We ran PET-OMat-S+D3(BJ) (machine-learned potential) on MgS3Si (space group R-3, #148) (remark: without LO-TO splitting) and found that its highest zone-center phonon is 466 cm-1.

When BiCrO6Te (space group P-31c, #163) is calculated with r2SCAN+U (remark: without LO-TO splitting), the highest zone-center phonon is 712 cm-1.

When AgAlScZn (space group F-43m, #216) (biaxially strained by +3% in the (001) plane) is calculated with HSE06 (remark: without LO-TO splitting), the highest zone-center phonon is 252 cm-1.

We ran r2SCANh on NaTiOF3 (space group P21/c) (remark: without LO-TO splitting) and found that its highest zone-center phonon is 940 cm-1.

When As4Ca3Cd2Cu2 (space group P-3m1, #164) (biaxially strained by -0.75% in the (11-20) plane) is calculated with PET-MAD-S 1.6+D3(BJ) (machine-learned potential) (remark: without LO-TO splitting), the highest zone-center phonon is 238 cm-1.

When AlAs2Ga3P2 (space group Cmm2, #35) is calculated with r2SCAN (remark: without LO-TO splitting), the highest zone-center phonon is 421 cm-1.

We ran PET-MAD-S 1.6+D3(BJ) (machine-learned potential) on F2O3Te2 (space group P-1, #2) (biaxially strained by -1% in the (001) plane) (remark: without LO-TO splitting) and found that its highest zone-center phonon is 729 cm-1.

We ran PET-MAD-S 1.6 (machine-learned potential) on Cs3RbI4 (space group Im-3m) (remark: without LO-TO splitting) and found that its highest zone-center phonon is 74 cm-1.

When In2LaO6Sc (space group R-3, #148) is calculated with r2SCAN (remark: without LO-TO splitting), the highest zone-center phonon is 591 cm-1.

We ran r2SCAN on Ge3NaP3 (space group Pmc21, #26) (remark: without LO-TO splitting) and found that its highest zone-center phonon is 400 cm-1.

We ran EAM (force field) on WMo8 (space group I4/mmm) (remark: without LO-TO splitting) and found that its highest zone-center phonon is 256 cm-1.

We ran HSE06 on AuBa2NaO4 (space group P4/mmm, #123) (remark: without LO-TO splitting) and found that its highest zone-center phonon is 623 cm-1.

When Fe2IrRh6 (space group C2/m, #12) is calculated with MACE-MPA-0 (machine-learned potential) (remark: without LO-TO splitting), the highest zone-center phonon is 216 cm-1.

When CdP4Si2Zn (space group I-4, #82) is calculated with r2SCAN (remark: without LO-TO splitting), the highest zone-center phonon is 488 cm-1.

We ran HISS on As4Ga2SiZn (space group I-42m, #121) (biaxially strained by -1% in the (100) plane) (remark: without LO-TO splitting) and found that its highest zone-center phonon is 416 cm-1.

When Cu4ScTiZr6 (space group I4mm, #107) (biaxially strained by +2.4% in the (001) plane) is calculated with SevenNet-l3i5 (machine-learned potential) (remark: without LO-TO splitting), the highest zone-center phonon is 205 cm-1.

When Pd2Yb (space group Fd-3m, #227) is calculated with PET-OMat-S (machine-learned potential) (remark: without LO-TO splitting), the highest zone-center phonon is 268 cm-1.

We ran r2SCAN+rVV10 on Ba3AlSb3 (space group Cmce) (remark: without LO-TO splitting) and found that its highest zone-center phonon is 293 cm-1.

We ran PBEsol on MnRh (space group Pm-3m, #221) (remark: without LO-TO splitting) and found that its highest zone-center phonon is 232 cm-1.

We ran LDA on InCdF3 (space group Pm-3m) (remark: without LO-TO splitting) and found that its highest zone-center phonon is 460 cm-1.

We ran r2SCAN on Ti5MoCo4 (space group P4/mmm) (-1.5% biaxial strain in the (110) plane) (remark: without LO-TO splitting) and found that its highest zone-center phonon is 350 cm-1.

Experimentally, ZrO2 (P42/nmc) has a highest zone-centre phonon of 648 cm⁻¹ (tetragonal, powder, Raman spectroscopy). When zirconia (space group P42/nmc, #137) is calculated with PBE0 (remark: without LO-TO splitting), the highest zone-center phonon is 661 cm-1.

We ran MACE-MPA-0+D3(BJ) (machine-learned potential) on Ba2O2S2Si (space group P21/m, #11) (remark: without LO-TO splitting) and found that its highest zone-center phonon is 880 cm-1.

We ran r2SCAN+D3(BJ) on C22H14N2 (space group P21/c, #14) (at 4.5 GPa) (remark: without LO-TO splitting) and found that its highest zone-center phonon is 3553 cm-1.